First-principles data

With DFT-r2SCAN, we obtain for RhY2Ge3 (Pmm2, orthorhombic) a DOS at EF of 0.45 per eV per atom.
With HISS, we obtain for NbCo (Pmma) a theoretical energy gap of 0.0 eV.
With r²SCAN+rVV10, we obtain for cubic Ta3Al2C(100) deposited on orthorhombic Rb2PtS2(001) (remark: this method failed a lab check: work of separation) a work of separation of 1.30 J m-2.
Calculations on RhYTe (F-43m, cubic) with DFT-PBEsol yield a bulk modulus B of 111 GPa.
With r²SCAN+U, we obtain for Co2As2O7 (Cm, monoclinic) a ⟨μ_spin(Co)⟩ including induced moments of 3 μ_B.
Calculations on BiSnMg14 (P-6m2, hexagonal) with DFT-r2SCAN yield a shear modulus of 19 GPa and an E-modulus of 49 GPa.
With DFT-r2SCAN, we obtain for Ca3Ge4 (P63/m, hexagonal) an average electron effective mass of 1.30 m_e.
Calculations on In2AlAs3 (P3m1) with DFT-r2SCAN yield a wavenumber of the lowest-lying optical phonon at the Brillouin zone centre (negative if imaginary) of 41.88 1/cm, a directionally averaged lattice thermal conductivity κL at 300 K of 19.75 W/m·K, a phonon thermal conductivity perpendicular to the c-axis at 300 K of 21.54 W/m·K, a c-axis κ_lat at 300 K of 16.15 W/m·K and an average κL at 300 K (isotopically pure) of 19.77 W/m·K.
As measured, Mg3SrSiN4 (I41/a) has a volume of 12.40 Å³/atom (293 K, diffraction). Calculations on Mg3SrSiN4 (I41/a, tetragonal) with PBE0 yield an average volume per atom of 12 Å^3/atom.
Calculations on Va_Mo (q = 0) in MoP2 (Cmc21, orthorhombic) (Mo-rich growth conditions) with DFT-r2SCAN yield an unrelaxed defect formation energy of 4.29 eV and a Δμ_tot of 0.0 μ_B.
With DFT-HSE06, we obtain for RhAlK2SeS3 (Cm, monoclinic) (2/2 superlattice) a directionally averaged hole effective mass (harmonic mean) of 0.732 m_e.
Calculations on SnCs2ICl3 (I4mm, tetragonal) with r²SCAN+rVV10 yield a principal EFG component Vzz at the Sn site of -3.78 ×10²¹ V/m², a Sn quadrupolar asymmetry parameter ηQ of 0.00, a principal EFG component Vzz at the I site of 10.1 ×10²¹ V/m², an I quadrupolar asymmetry parameter ηQ of 0.00, an I quadrupolar coupling magnitude of 168 MHz and a highest nuclear quadrupole resonance frequency of iodine of 50.4 MHz.
Calculations on MoTi4Ge3 (I4/mcm, tetragonal) with DFT-r2SCAN yield an orbital-resolved DOS at EF for Ti 3d (eV⁻¹ per Ti atom) of 0.75, an orbital-resolved DOS at EF for Mo 4d (eV⁻¹ per Mo atom) of 0.58, an orbital-resolved DOS at EF for Ge 4s (eV⁻¹ per Ge atom) of 0.007 and an orbital-resolved DOS at EF for Ge 4p (eV⁻¹ per Ge atom) of 0.073.
Calculations on Bi6Y17SbO36 (P1, triclinic) with r²SCANh yield a formation energy from the elements of -3.0 eV/atom.
With DFT-r2SCAN, we obtain for the Sc4SiTe3 (100) surface (P2/c, monoclinic) (outermost layer a half-occupied layer of Te, subsurface 2 Sc) an E_surf of 0.9 J m-2.
With DFT-HSE06, we obtain for orthorhombic MoCaO3 a theoretical direct gap Eg^dir of 1.28 eV.
With DFT-r2SCAN, we obtain for Co6ScGe4 (P-6m2, hexagonal) an electron occupation of the 3d subshell per scandium atom of 1.9, a centroid of the occupied Sc 3d PDOS (EF = 0) of -2.28 eV, an electron occupation of the 3d subshell per cobalt atom of 8.0, a centroid of the occupied Co 3d PDOS (EF = 0) of -1.87 eV, an electron occupation of the 4s subshell per germanium atom of 1.4 and a centroid of the occupied Ge 4s PDOS (EF = 0) of -9.49 eV.
With r²SCAN+rVV10, we obtain for orthorhombic YSi(010) deposited on rhombohedral ZnGeO3(0001) (remark: this method failed a lab check: work of separation) a work of separation of 2.03 J m-2.
Calculations on TcTa (Pm-3m, cubic) with DFT-r2SCAN yield a formation energy from the elements of -0.6 eV/atom.
Calculations on GaPd2LaGe (P4/nmm, tetragonal) with DFT-r2SCAN yield a shear modulus of 28.4 GPa, an E-modulus of 78.7 GPa, a Poisson's ratio ν of 0.38, a ρ of 8.42 g/cm3, a bulk modulus of 113 GPa and a universal anisotropy index A^U of 1.9.
With DFT-PBEsol, we obtain for Ni5Cr (F-43m, cubic) (remark: not the ground state) a bulk modulus B of 193 GPa.
Calculations on GaPtZr (P-62c, hexagonal) with DFT-r2SCAN yield a ΔSC of 0.16 meV, a relative variation of the superconducting energy gap Δ of 22 %, a London magnetic penetration depth of 130 nm, a superconducting coherence length of 210 nm, an electronic specific heat coefficient γ including electron-phonon enhancement of 4.1 mJ/(K² mol of formula units) and a N(EF) for both spins of 0.38 per eV per atom.
Calculations on MgPt3S6O24 (R3, rhombohedral) with DFT-r2SCAN yield an rms thermal displacement of Mg atoms parallel to c at 298 K of 0.088 Å, a √⟨u_⊥c²⟩ of Mg at 298 K of 0.092 Å, an rms thermal displacement of Pt atoms parallel to c at 298 K of 0.081 Å, a √⟨u_⊥c²⟩ of Pt at 298 K of 0.075 Å, an rms thermal displacement of S atoms parallel to c at 298 K of 0.082 Å and a √⟨u_⊥c²⟩ of S at 298 K of 0.082 Å.
Calculations on La on GaAs(001) with DFT-r2SCAN yield an energy per unit interface area of -4.19 J m-2.